Computed values

Calculations on SrRh<sub>2</sub>As<sub>2</sub> in P2<sub>1</sub>/c, no. 14 with DFT (r2SCAN) yield an energy above the ground-state hull of 0.0 meV atom⁻¹, a cohesive energy of 4.58 eV per atom, a density of states at the Fermi energy of 0.32 per eV per atom, an unenhanced Sommerfeld coefficient γ of 3.75 mJ/(mol K²) and a ρ<sub>calc</sub> of 7.29 g/cm^3. With r2SCAN+U, we obtain for CsTi<sub>3</sub>F<sub>9</sub> in C2/m, no. 12 an energy above the ground-state hull of 4 meV atom⁻¹, a density of states at the Fermi energy of 0.23 per eV per atom, an unenhanced Sommerfeld coefficient γ of 7.2 mJ/(mol K²) and a ρ<sub>calc</sub> of 3.65 g/cm^3. With DFT (r2SCAN), we obtain for Zr2Ni2InBi in I-42d a lattice vibrational entropy at 50 K of 17.4 J/(mol K), a lattice vibrational entropy at 100 K of 64.8 J/(mol K), a lattice vibrational entropy at 200 K of 145.8 J/(mol K), a lattice vibrational entropy at 298 K of 201.0 J/(mol K), a lattice vibrational entropy at 600 K of 302.4 J/(mol K) and a lattice vibrational entropy at 1000 K of 378.0 J/(mol K). With DFT (r2SCAN), we obtain for B2 AgZn a C<sub>V</sub>,m at 50 K of 23.8 J/(mol K), a C<sub>V</sub>,m at 100 K of 39.6 J/(mol K), a C<sub>V</sub>,m at 200 K of 47.0 J/(mol K), a C<sub>V</sub>,m at 298 K of 48.6 J/(mol K), a C<sub>V</sub>,m at 600 K of 49.6 J/(mol K) and a C<sub>V</sub>,m at 1000 K of 49.8 J/(mol K). Calculations on PbFCl-type SrBrF with DFT (r2SCAN) yield a C<sub>V</sub>,m at 50 K of 25.8 J/(mol K), a C<sub>V</sub>,m at 100 K of 49.8 J/(mol K), a C<sub>V</sub>,m at 200 K of 66.3 J/(mol K), a C<sub>V</sub>,m at 298 K of 70.5 J/(mol K), a C<sub>V</sub>,m at 600 K of 73.8 J/(mol K) and a C<sub>V</sub>,m at 1000 K of 74.4 J/(mol K). With DFT (r2SCAN), we obtain for SrAg<sub>4</sub>Zn<sub>2</sub> in I4/mmm, no. 139 an energy above the ground-state hull of 48 meV atom⁻¹, a cohesive energy of 2.47 eV per atom, a density of states at the Fermi energy of 0.34 per eV per atom, an unenhanced Sommerfeld coefficient γ of 5.53 mJ/(mol K²) and a ρ<sub>calc</sub> of 8.01 g/cm^3. Calculations on FeSb<sub>2</sub> in Pnnm, no. 58 with DFT (r2SCAN) yield a wavenumber of the lowest-lying optical phonon at the Brillouin zone centre (negative if imaginary) of 93.49 cm^-1, an isotropically averaged linear thermal expansion coefficient (TEC) at room temperature of 9.205 ppm/K, an overall Grueneisen parameter (T = 300 K) of 1.564, a C<sub>P</sub>(T = 300 K) of 71.79 J/(mol K) and an entropy at 298.15 K of 97.23 J/(mol K). Calculations on Cu6Sn5 with Pt on 6 of 12 Cu sites and Sb on 1 of 10 Sn sites with DFT (r2SCAN) yield an excess volume relative to the pure elements of -6.75 %, a Δ<sub>f</sub>H of -0.3716 eV/atom and a reaction energy for formation from competing phases of 0.0386 eV/atom. Calculations on Ca<sub>2</sub>Mo<sub>3</sub>O<sub>8</sub> in P6<sub>3</sub>mc, no. 186 with r2SCAN+U yield a lattice vibrational entropy at 50 K of 16 J/(mol K), a lattice vibrational entropy at 100 K of 56 J/(mol K), a lattice vibrational entropy at 200 K of 155 J/(mol K), a lattice vibrational entropy at 298 K of 243 J/(mol K), a lattice vibrational entropy at 600 K of 439 J/(mol K) and a lattice vibrational entropy at 1000 K of 597 J/(mol K). Calculations on SrScMg<sub>2</sub> in P4/mmm, no. 123 with DFT (r2SCAN) yield an energy above the ground-state hull of 87 meV atom⁻¹, a cohesive energy of 2.31 eV per atom, a density of states at the Fermi energy of 0.88 per eV per atom, an unenhanced Sommerfeld coefficient γ of 8.28 mJ/(mol K²) and a ρ<sub>calc</sub> of 2.56 g/cm^3. Calculations on ZrNbW<sub>6</sub> in P4/mmm, no. 123 with DFT (r2SCAN) yield an energy above the ground-state hull of 106 meV atom⁻¹, a cohesive energy of 7.47 eV per atom, a density of states at the Fermi energy of 0.49 per eV per atom, an unenhanced Sommerfeld coefficient γ of 9.20 mJ/(mol K²), a ρ<sub>calc</sub> of 16.08 g/cm^3 and a formation energy per atom including spin-orbit coupling of 0.033 eV per atom. With r2SCAN+U, we obtain for Tl<sub>2</sub>Co<sub>3</sub>ScF<sub>12</sub> in C2/m, no. 12 an energy above the ground-state hull of 50 meV atom⁻¹, a density of states at the Fermi energy of 0.47 per eV per atom, an unenhanced Sommerfeld coefficient γ of 20.2 mJ/(mol K²), a ρ<sub>calc</sub> of 4.93 g/cm^3 and a formation energy per atom including spin-orbit coupling of -2.623 eV per atom. Calculations on melt-quenched amorphous Zr<sub>0.7</sub>La<sub>0.3</sub>O<sub>1.35</sub>N<sub>0.34</sub> with r2SCAN+rVV10 (remark: a learned potential made the glass) yield a S<sub>vib</sub>(300 K) of 2.55 k_B per atom and a vibrational zero-point energy of 62.5 meV atom⁻¹. Calculations on MnPd7P2 in I4/mmm with DFT (r2SCAN) yield an energy above the ground-state hull of 16 meV atom⁻¹, a cohesive energy of 4.38 eV per atom, a density of states at the Fermi energy of 0.41 per eV per atom, an unenhanced Sommerfeld coefficient γ of 9.6 mJ/(mol K²) and a ρ<sub>calc</sub> of 9.50 g/cm^3. Calculations on PtPd<sub>2</sub>Mg in P4/mmm, no. 123 with DFT-PBEsol yield a wavenumber of the lowest-lying optical phonon at the Brillouin zone centre (negative if imaginary) of 129.6 cm^-1, an isotropically averaged linear thermal expansion coefficient (TEC) at room temperature of 11.09 ppm/K, an overall Grueneisen parameter (T = 300 K) of 2.110, a C<sub>P</sub>(T = 300 K) of 98.60 J/(mol K) and an entropy at 298.15 K of 139.56 J/(mol K). In experiments on CaIrSi3 (I4mm), the Sommerfeld coefficient is 6.6 mJ/(mol K²) (from 0.35 to 5 K, by heat capacity, on single crystals). With PBEsol with spin–orbit coupling, we obtain for CaIrSi<sub>3</sub> in I4mm, no. 107 a superconducting gap Δ of 0.35 meV, a relative variation of the superconducting energy gap Δ of 36 %, a superconducting London penetration depth of 57 nm, a coherence length in the superconducting state of 220 nm, an electronic specific heat coefficient γ including electron-phonon enhancement of 7.1 mJ/(K² mol of formula units) and a N(E<sub>F</sub>) for both spins of 0.39 per eV per atom. Calculations on B2 ScIr in Pm-3m, no. 221 with PET-OMAD-S (machine-learned potential) yield an isotropically averaged linear thermal expansion coefficient (TEC) at room temperature of 8.563 ppm/K, an overall Grueneisen parameter (T = 300 K) of 1.775, a C<sub>P</sub>(T = 300 K) of 47.10 J/(mol K) and an entropy at 298.15 K of 63.58 J/(mol K). Calculations on Ca<sub>2</sub>Cu<sub>15</sub>Ag<sub>2</sub> in R-3m, no. 166 with DFT (r2SCAN) yield an energy above the ground-state hull of 33 meV atom⁻¹, a cohesive energy of 3.64 eV per atom, a density of states at the Fermi energy of 0.30 per eV per atom, an unenhanced Sommerfeld coefficient γ of 13.5 mJ/(mol K²) and a ρ<sub>calc</sub> of 7.74 g/cm^3. With r2SCAN+U, we obtain for MgCoF<sub>4</sub> in I4<sub>1</sub>md, no. 109 a C<sub>V</sub>,m at 50 K of 15.6 J/(mol K), a C<sub>V</sub>,m at 100 K of 51.6 J/(mol K), a C<sub>V</sub>,m at 200 K of 102.6 J/(mol K), a C<sub>V</sub>,m at 298 K of 124.2 J/(mol K), a C<sub>V</sub>,m at 600 K of 142.2 J/(mol K) and a C<sub>V</sub>,m at 1000 K of 147.0 J/(mol K). In the lab, Co (P63/mmc) shows a Sommerfeld coefficient of 4.73 mJ/(mol K²) (low-temperature specific heat). With PBEsol+DMFT, we obtain for α-Co in P6<sub>3</sub>/mmc, no. 194 a Sommerfeld coefficient γ of 13.65 mJ/(mol K²). Calculations on PdIn<sub>8</sub>Sn<sub>2</sub> in C2/m, no. 12 with DFT (r2SCAN) yield a cohesive energy of 2.79 eV per atom, a density of states at the Fermi energy of 0.39 per eV per atom, an unenhanced Sommerfeld coefficient γ of 10.1 mJ/(mol K²), a ρ<sub>calc</sub> of 7.34 g/cm^3 and a formation energy per atom including spin-orbit coupling of -0.084 eV per atom. With DFT (r2SCAN), we obtain for Hf<sub>2</sub>AlGe in P2<sub>1</sub>/m, no. 11 an energy above the ground-state hull of 53 meV atom⁻¹, a cohesive energy of 5.66 eV per atom, a density of states at the Fermi energy of 0.44 per eV per atom, an unenhanced Sommerfeld coefficient γ of 4.12 mJ/(mol K²), a ρ<sub>calc</sub> of 10.26 g/cm^3 and a formation energy per atom including spin-orbit coupling of -0.614 eV per atom. With PBEsol+DMFT, we obtain for MoCr<sub>5</sub> in C2/m, no. 12 a Sommerfeld coefficient γ of 11.682 mJ/(mol K²). With r2SCAN, quasi-harmonic to first order, at constant pressure, with the electrons' part, if any, we obtain for Sc<sub>2</sub>CdN in Cmcm, no. 63 a r2SCAN isobaric heat capacity at room temperature of 89.6 J/(mol K).